{"formula": "Ca1 F7 P1", "sg": "No. 2", "xc": "r²SCAN", "C_V at 50 K [J/(mol K)]": 32.4, "C_V at 100 K [J/(mol K)]": 72.0, "C_V at 200 K [J/(mol K)]": 129.6, "C_V at 298 K [J/(mol K)]": 164.7, "C_V at 600 K [J/(mol K)]": 204.3, "C_V at 1000 K [J/(mol K)]": 216.9}
{"formula": "As1 P1", "sg": "No. 160", "xc": "r2SCAN+rVV10", "energy above the ground-state hull [meV/atom]": 71, "cohesion energy [eV atom⁻¹]": 3.23, "total density of states (TDOS) at E_F [per eV per atom]": 0.07, "Sommerfeld parameter γ from the bare DOS at E_F [mJ/(mol K²)]": 0.34, "density ρ [g/cc]": 4.61}
{"formula": "Cd1 Rb2 Se6 U2", "sg": "No. 12", "xc": "r2SCAN+rVV10", "energy above the ground-state hull [meV/atom]": 26, "cohesion energy [eV atom⁻¹]": 4.23, "total density of states (TDOS) at E_F [per eV per atom]": 0.24, "Sommerfeld parameter γ from the bare DOS at E_F [mJ/(mol K²)]": 6.2, "density ρ [g/cc]": 5.73, "ΔE_f with SOC [eV atom⁻¹]": -1.397}
{"formula": "Ge2 Pd1 Pt1", "sg": "No. 26", "xc": "r²SCAN", "energy above the ground-state hull [meV/atom]": 13, "cohesion energy [eV atom⁻¹]": 4.83, "total density of states (TDOS) at E_F [per eV per atom]": 0.26, "Sommerfeld parameter γ from the bare DOS at E_F [mJ/(mol K²)]": 2.44, "density ρ [g/cc]": 11.38, "ΔE_f with SOC [eV atom⁻¹]": -0.432}
{"formula": "Fe1 Sc2 Si2(010)", "sg": "No. 12", "case": "thickness t = 3.9 Å", "xc": "PBEsol+DMFT", "γ [mJ/(mol K²)]": 10.535}
{"formula": "Pt1 Si1", "sg": "No. 194", "xc": "r²SCAN", "energy above the ground-state hull [meV/atom]": 97, "cohesion energy [eV atom⁻¹]": 5.77, "total density of states (TDOS) at E_F [per eV per atom]": 0.31, "Sommerfeld parameter γ from the bare DOS at E_F [mJ/(mol K²)]": 1.46, "density ρ [g/cc]": 11.71, "ΔE_f with SOC [eV atom⁻¹]": -0.572, "experiment": "Pt1 Si1 (MnP type, Pnma): density 12.394 g/cm³ (X-ray density); Pt1 Si1 (Pnma): formation enthalpy -120 kJ/mol (298.15 K)"}
{"formula": "Ta1 W1", "sg": "No. 227", "xc": "r²SCAN", "C_V at 50 K [J/(mol K)]": 14.2, "C_V at 100 K [J/(mol K)]": 34.2, "C_V at 200 K [J/(mol K)]": 45.2, "C_V at 298 K [J/(mol K)]": 47.6, "C_V at 600 K [J/(mol K)]": 49.4, "C_V at 1000 K [J/(mol K)]": 49.6}
{"formula": "Ba3 C3 N3 Rh1", "sg": "No. 176", "xc": "r²SCAN", "crystal density (300 K) [g/cc]": 4.49, "static bulk modulus [GPa]": 52, "B(0 K) [GPa]": 51, "B(300 K) [GPa]": 50, "heat capacity C_p at 300 K [J/(mol K)]": 195, "heat capacity per unit mass at 300 K [J/g·K]": 0.329}
{"formula": "Cr1 Ge1", "sg": "No. 198", "xc": "r²SCAN", "energy above the ground-state hull [meV/atom]": 69, "cohesion energy [eV atom⁻¹]": 3.62, "total density of states (TDOS) at E_F [per eV per atom]": 0.36, "Sommerfeld parameter γ from the bare DOS at E_F [mJ/(mol K²)]": 1.70, "density ρ [g/cc]": 7.06}
{"formula": "Cr3Sn2Se8", "sg": "C2/m", "xc": "r²SCAN", "C_V at 50 K [J/(mol K)]": 107, "C_V at 100 K [J/(mol K)]": 220, "C_V at 200 K [J/(mol K)]": 290, "C_V at 298 K [J/(mol K)]": 308, "C_V at 600 K [J/(mol K)]": 320, "C_V at 1000 K [J/(mol K)]": 322}
{"formula": "Al2 As2 In1 P1", "sg": "No. 156", "xc": "PET-OMAD-S (machine-learned potential)", "entropy S at T = 298.15 K [J/(mol K)]": 180.54}
{"formula": "Cu2 Ge1 Ni1 O4", "sg": "No. 10", "xc": "r2SCAN+U", "C_V at 50 K [J/(mol K)]": 27.2, "C_V at 100 K [J/(mol K)]": 63.2, "C_V at 200 K [J/(mol K)]": 119.2, "C_V at 298 K [J/(mol K)]": 151.2, "C_V at 600 K [J/(mol K)]": 184.8, "C_V at 1000 K [J/(mol K)]": 193.6}
{"formula": "Au2 Nd1 Si2", "sg": "No. 139", "xc": "r²SCAN", "remark": "4f levels left out", "energy above the ground-state hull [meV/atom]": 0.0, "total density of states (TDOS) at E_F [per eV per atom]": 0.24, "Sommerfeld parameter γ from the bare DOS at E_F [mJ/(mol K²)]": 2.80, "density ρ [g/cc]": 10.38, "ΔE_f with SOC [eV atom⁻¹]": -0.656}
{"formula": "Fe2CoB2", "sg": "Immm", "xc": "PBEsol+DMFT", "γ [mJ/(mol K²)]": 43.565}
{"formula": "Ge1 Li2 O3", "sg": "No. 36", "xc": "r²SCAN", "C_V at 50 K [J/(mol K)]": 9.6, "C_V at 100 K [J/(mol K)]": 33.6, "C_V at 200 K [J/(mol K)]": 78.6, "C_V at 298 K [J/(mol K)]": 105.6, "C_V at 600 K [J/(mol K)]": 135.6, "C_V at 1000 K [J/(mol K)]": 144.0}
{"formula": "Pt3Te2", "sg": "C2/c", "xc": "r²SCAN", "energy above the ground-state hull [meV/atom]": 106, "cohesion energy [eV atom⁻¹]": 4.52, "total density of states (TDOS) at E_F [per eV per atom]": 0.40, "Sommerfeld parameter γ from the bare DOS at E_F [mJ/(mol K²)]": 4.70, "density ρ [g/cc]": 13.92, "ΔE_f with SOC [eV atom⁻¹]": -0.150}
{"formula": "Ga2 In1 Mg1", "sg": "No. 59", "xc": "r²SCAN", "energy above the ground-state hull [meV/atom]": 109, "cohesion energy [eV atom⁻¹]": 2.45, "total density of states (TDOS) at E_F [per eV per atom]": 0.38, "Sommerfeld parameter γ from the bare DOS at E_F [mJ/(mol K²)]": 3.56, "density ρ [g/cc]": 5.66}
{"formula": "ordered Ba0.5Ca0.5PtZn", "sg": "No. 164", "xc": "r²SCAN", "energy above the ground-state hull [meV/atom]": 22, "cohesion energy [eV atom⁻¹]": 3.85, "total density of states (TDOS) at E_F [per eV per atom]": 0.35, "Sommerfeld parameter γ from the bare DOS at E_F [mJ/(mol K²)]": 2.46, "density ρ [g/cc]": 8.36, "ΔE_f with SOC [eV atom⁻¹]": -0.743}
{"formula": "Hf1 N1 Nb1", "sg": "No. 129", "xc": "r²SCAN", "energy above the ground-state hull [meV/atom]": 45, "cohesion energy [eV atom⁻¹]": 7.09, "total density of states (TDOS) at E_F [per eV per atom]": 0.49, "Sommerfeld parameter γ from the bare DOS at E_F [mJ/(mol K²)]": 3.42, "density ρ [g/cc]": 11.24, "ΔE_f with SOC [eV atom⁻¹]": -1.230}
{"formula": "alpha-FeSi2", "xc": "r²SCAN", "V(300 K) [Å³ per atom]": 12.44, "crystal density (300 K) [g/cc]": 4.98, "static bulk modulus [GPa]": 191, "B(0 K) [GPa]": 184, "B(300 K) [GPa]": 180, "heat capacity C_p at 300 K [J/(mol K)]": 65.1, "experiment": "volume 12.47 Å³/atom (diffraction), density 4.75 g/cm³ (tetragonal), bulk modulus 182 GPa (α); FeSi2 (β-lebeauite, Cmce): heat capacity 15.79 cal/(mol K) (298 K)"}
{"formula": "La4 Ru1 Sn8", "sg": "No. 25", "xc": "r²SCAN", "energy above the ground-state hull [meV/atom]": 54, "cohesion energy [eV atom⁻¹]": 4.36, "total density of states (TDOS) at E_F [per eV per atom]": 0.64, "Sommerfeld parameter γ from the bare DOS at E_F [mJ/(mol K²)]": 19.6, "density ρ [g/cc]": 7.20, "ΔE_f with SOC [eV atom⁻¹]": -0.660}
{"formula": "YCo2NiB", "sg": "P4/mmm", "xc": "r²SCAN", "energy above the ground-state hull [meV/atom]": 117, "cohesion energy [eV atom⁻¹]": 5.15, "total density of states (TDOS) at E_F [per eV per atom]": 0.16, "Sommerfeld parameter γ from the bare DOS at E_F [mJ/(mol K²)]": 1.85, "density ρ [g/cc]": 7.28}
{"formula": "CaTaSbO6", "sg": "P-31c", "xc": "r²SCAN", "vibrational entropy S_vib at T = 50 K [J/(mol K)]": 13.5, "vibrational entropy S_vib at T = 100 K [J/(mol K)]": 45.0, "vibrational entropy S_vib at T = 200 K [J/(mol K)]": 112.5, "vibrational entropy S_vib at T = 298 K [J/(mol K)]": 171.9, "vibrational entropy S_vib at T = 600 K [J/(mol K)]": 305.1, "vibrational entropy S_vib at T = 1000 K [J/(mol K)]": 413.1}
{"formula": "Fe1 Se4", "sg": "No. 12", "case": "lattice parameters set to RuSe4 values", "xc": "PBEsol+DMFT", "γ [mJ/(mol K²)]": 6.885}